Simulation summary

DFT (PBEsol) run on kotulskite (palladium monotelluride) (P6_3/mmc, hexagonal), biaxial ε∥ = -1.2%, (10-10) plane finished: lowest zone-center optical phonon frequency (negative if imaginary) = 69.42 cm^-1, EPC constant λ = 0.739, electron mean free path λ (300 K) = 5.213 nm [experimental value: unstrained PdTe (P63/mmc): electron–phonon coupling constant = 0.7 (polycrystal, by McMillan's formula, McMillan formula from Tc and a Debye temperature of 200 K)]
DFT (PBEsol) run on Cu2SnSTeSe (P21) finished: E_f = -0.21 eV per atom
r2SCAN meta-GGA run on iridarsenite (iridium diarsenide), at a temperature of 600 K finished: κL along a = 13 W m⁻¹ K⁻¹, b-axis lattice thermal conductivity = 15 W m⁻¹ K⁻¹, phonon thermal conductivity parallel to c = 15 W m⁻¹ K⁻¹
r2SCAN+rVV10 run on face-centered cubic Pt(100)/cubic RbI(100) finished: shortest interatomic distance across the interface = 2.70 Å, dipole potential step across the interface = 2.76 eV